Calculated properties

When BaCuBi3 (space group No. 31) is calculated with r2SCAN+rVV10, the ⟨q_Bader⟩(Ba) is 1.24 e, the ⟨q_Bader⟩(Cu) is -0.17 e and the ⟨q_Bader⟩(Bi) is -0.36 e.
We ran r2SCAN meta-GGA on Sc3MgHf (space group No. 11) and found that its ⟨q_Bader⟩(Sc) is 0.58 e, its ⟨q_Bader⟩(Mg) is 0.72 e and its ⟨q_Bader⟩(Hf) is -2.47 e.
When bcc K(110) on top of trigonal Ta2C(0001) is calculated with r2SCAN+rVV10, the interface separation energy is 1.21 J/m2, the d_min (film–substrate) is 3.23 Å and the Φ(film) − Φ(substrate) is -2.62 eV.
When PdPt3Cu2 (space group No. 164) is calculated with r2SCAN meta-GGA, the mean imaginary part of the interband dielectric function from 800 to 2500 nm is 50.
When BiFeSe (space group No. 14) is calculated with r2SCAN meta-GGA, the Bader volume averaged over Bi sites is 27.8 Å³, the Bader volume averaged over Fe sites is 12.9 Å³ and the Bader volume averaged over Se sites is 25.3 Å³.
Experiment gives Bi4Si3O12 (I-43d) an optical gap of 4.35 eV (single crystal, transmission cut-off wavelength). We ran an optimally tuned hybrid with spin-orbit coupling on eulytite (Bi4Si3O12) and found that its calculated E_gap is 5.55 eV.
When CaBiRuO6 (space group P-31c) (at 600 K) is calculated with r2SCAN meta-GGA, the intragranular κ_lat along the a axis (grain size 100 nm) is 2.5 W m⁻¹ K⁻¹, the phonon thermal conductivity in the b direction inside one 100 nm grain is 2.5 W m⁻¹ K⁻¹ and the intragranular κ_lat along the c axis (grain size 100 nm) is 1.3 W m⁻¹ K⁻¹.
We ran r2SCAN shifted to the HSE06 gap on Na3Mg2H7 (space group No. 139) and found that its n_⊥c (λ = 589 nm) is 1.79 and its refractive index along the c axis at 589 nm is 1.78.
We ran r2SCAN meta-GGA on Ir2WAl (space group No. 123) and found that its formation enthalpy is -0.66 eV per atom.
When a neutral vacant Ni site (VNi) in MgNiAl4 (space group No. 51) (Ni-rich conditions) is calculated with r2SCAN meta-GGA, the formation energy before relaxation is 2.32 eV and the ΔM_net is 0.0 μ_B.
When Ti5Co4Zn (space group No. 123) is calculated with r2SCAN meta-GGA, the largest sphere-integrated spin magnetisation is 1.42 μ_B.
When CaGeF6 (space group R-3) (at 300 K) is calculated with r2SCAN meta-GGA, the frequency at 50% cumulative lattice thermal conductivity is 40 cm^-1 and the frequency at 90% cumulative lattice thermal conductivity is 334 cm^-1.